{"compound": "ZrVCu2Ga4", "space_group": "P4mm, #99", "method": "PBEsol+DMFT", "Sommerfeld parameter γ [mJ/(mol K²)]": 14.776}
{"compound": "Co2Pt2IrAl", "space_group": "P4mm, #99", "method": "PBEsol+DMFT", "Sommerfeld parameter γ [mJ/(mol K²)]": 108.54}
{"compound": "TiTaSi2Sb2", "space_group": "P4mm, #99", "method": "r2SCAN", "E_above_hull [meV/atom]": 46, "cohesive energy [eV/atom]": 4.92, "N(EF) [per eV per atom]": 0.29, "unenhanced Sommerfeld coefficient γ [mJ/(mol K²)]": 4.02, "ρ_calc [g/cc]": 8.12, "formation enthalpy with spin-orbit coupling [eV/atom]": -0.410}
{"compound": "CoRhPt", "space_group": "I4mm, #107", "method": "r2SCAN", "E_above_hull [meV/atom]": 21, "cohesive energy [eV/atom]": 5.35, "N(EF) [per eV per atom]": 0.64, "unenhanced Sommerfeld coefficient γ [mJ/(mol K²)]": 4.50, "ρ_calc [g/cc]": 14.56, "formation enthalpy with spin-orbit coupling [eV/atom]": -0.065}
{"compound": "Y2WC2", "space_group": "P4_2/mnm, #136", "method": "r2SCAN", "E_above_hull [meV/atom]": 0.0, "cohesive energy [eV/atom]": 6.73, "N(EF) [per eV per atom]": 0.38, "unenhanced Sommerfeld coefficient γ [mJ/(mol K²)]": 4.40, "ρ_calc [g/cc]": 7.89, "formation enthalpy with spin-orbit coupling [eV/atom]": -0.434}
{"compound": "CoPt2Cu", "space_group": "P4/mmm, #123", "method": "PBEsol+DMFT", "Sommerfeld parameter γ [mJ/(mol K²)]": 48.24}
{"compound": "Sc8CoCu2", "space_group": "P-1, #2", "method": "r2SCAN", "E_above_hull [meV/atom]": 87, "cohesive energy [eV/atom]": 4.15, "N(EF) [per eV per atom]": 0.86, "unenhanced Sommerfeld coefficient γ [mJ/(mol K²)]": 22.4, "ρ_calc [g/cc]": 4.02}
{"compound": "beta-Mn3Al9Si", "method": "r2SCAN", "Cp(300 K) [J/(mol K)]": 292, "gravimetric heat capacity (T = 300 K) [kJ/(kg K)]": 0.672, "electronic part of the specific heat [J/(mol K)]": 4}
{"compound": "CaCu2Zn2", "space_group": "I4/mmm, #139", "method": "r2SCAN", "E_above_hull [meV/atom]": 63, "cohesive energy [eV/atom]": 2.72, "N(EF) [per eV per atom]": 0.44, "unenhanced Sommerfeld coefficient γ [mJ/(mol K²)]": 5.20, "ρ_calc [g/cc]": 5.69}
{"compound": "Y3Cu3Zn8", "space_group": "Immm, #71", "method": "r2SCAN", "E_above_hull [meV/atom]": 46, "cohesive energy [eV/atom]": 2.89, "N(EF) [per eV per atom]": 0.52, "unenhanced Sommerfeld coefficient γ [mJ/(mol K²)]": 17.1, "ρ_calc [g/cc]": 6.90}
{"compound": "CaFe2C2", "space_group": "I4/mmm, #139", "system": "external pressure of 4 GPa", "method": "PBEsol+DMFT", "Sommerfeld parameter γ [mJ/(mol K²)]": 6.335}
{"compound": "CsHg2MnI8", "space_group": "P-1, #2", "method": "r2SCAN+U+rVV10", "E_above_hull [meV/atom]": 76, "N(EF) [per eV per atom]": 0.55, "unenhanced Sommerfeld coefficient γ [mJ/(mol K²)]": 15.5, "ρ_calc [g/cc]": 5.44, "formation enthalpy with spin-orbit coupling [eV/atom]": -0.620}
{"compound": "PdPtAuCu2", "space_group": "Cm", "method": "PBEsol+DMFT", "Sommerfeld parameter γ [mJ/(mol K²)]": 4.395}
{"compound": "TiC", "space_group": "P-6m2, #187", "method": "PBEsol+DMFT", "Sommerfeld parameter γ [mJ/(mol K²)]": 0.690, "experimental value": "TiC (B1 (NaCl type), Fm-3m): Sommerfeld coefficient = 0.51 mJ/(mol K²)"}
{"compound": "Cs4AuF", "space_group": "Cmcm", "method": "r2SCAN", "E_above_hull [meV/atom]": 56, "cohesive energy [eV/atom]": 2.19, "N(EF) [per eV per atom]": 0.49, "unenhanced Sommerfeld coefficient γ [mJ/(mol K²)]": 6.96, "ρ_calc [g/cc]": 3.02, "formation enthalpy with spin-orbit coupling [eV/atom]": -1.003}
{"compound": "Sc10B2Cl15", "space_group": "P-1, #2", "method": "r2SCAN", "E_above_hull [meV/atom]": 0.0, "cohesive energy [eV/atom]": 4.72, "N(EF) [per eV per atom]": 0.35, "unenhanced Sommerfeld coefficient γ [mJ/(mol K²)]": 22.1, "ρ_calc [g/cc]": 2.89}
{"compound": "CoNi3", "space_group": "R-3m, #166", "system": "+2.4% biaxial strain parallel to (0001), zero out-of-plane strain", "method": "PBEsol+DMFT", "Sommerfeld parameter γ [mJ/(mol K²)]": 84.32}
{"compound": "SrCaZr2O6", "space_group": "Pmc21", "method": "r2SCAN, quasi-harmonic to first order, at constant pressure, with the electrons' part, if any", "heat capacity at constant pressure at 300 K (r2SCAN) [J/(mol K)]": 206}
{"compound": "Ti4Zr4BiSb3", "space_group": "Amm2, #38", "method": "PBEsol+DMFT", "Sommerfeld parameter γ [mJ/(mol K²)]": 38.96}
{"compound": "TaPd8Zn2", "space_group": "C2/m, #12", "method": "r2SCAN", "E_above_hull [meV/atom]": 65, "cohesive energy [eV/atom]": 4.39, "N(EF) [per eV per atom]": 0.54, "unenhanced Sommerfeld coefficient γ [mJ/(mol K²)]": 14.0, "ρ_calc [g/cc]": 11.87, "formation enthalpy with spin-orbit coupling [eV/atom]": -0.416}
{"compound": "bixbyite Sc2O3", "method": "r2SCAN, harmonic", "r2SCAN vibrational entropy at 298 K [J/(mol K)]": 77.5, "highest zone-centre mode frequency from r²SCAN, neglecting LO–TO splitting [cm⁻¹]": 667, "phonon ω_min (r2SCAN, negative if imaginary, else 0) [cm⁻¹]": 0, "lowest zone-center optical phonon frequency from r2SCAN (imaginary modes shown as negative) [cm⁻¹]": 165, "avg. phonon freq. (DFT, r2SCAN) [cm⁻¹]": 378, "DFT-r2SCAN zero point energy [meV/atom]": 70.4, "experimental value": "standard entropy = 77 J/(mol K) (298 K), highest zone-centre phonon = 669 cm⁻¹ (powder, Raman)"}
{"compound": "Ta6Mo (0 0 1)", "space_group": "I4/mmm, #139", "system": "film thickness 11.5 Å", "method": "PBEsol+DMFT", "Sommerfeld parameter γ [mJ/(mol K²)]": 17.388}
{"compound": "KAu3Sn3", "space_group": "Pmmn, #59", "method": "r2SCAN", "E_above_hull [meV/atom]": 0.0, "cohesive energy [eV/atom]": 3.26, "N(EF) [per eV per atom]": 0.35, "unenhanced Sommerfeld coefficient γ [mJ/(mol K²)]": 5.81, "ρ_calc [g/cc]": 9.61, "formation enthalpy with spin-orbit coupling [eV/atom]": -0.271}
{"compound": "Au3NbTe4", "space_group": "P-43m, #215", "method": "r2SCAN+rVV10", "constant-volume heat capacity (Cv, 50 K) [J/(mol K)]": 98.4, "constant-volume heat capacity (Cv, 100 K) [J/(mol K)]": 156.0, "constant-volume heat capacity (Cv, 200 K) [J/(mol K)]": 186.4, "constant-volume heat capacity (Cv, 298 K) [J/(mol K)]": 193.6, "constant-volume heat capacity (Cv, 600 K) [J/(mol K)]": 197.6, "constant-volume heat capacity (Cv, 1000 K) [J/(mol K)]": 199.2}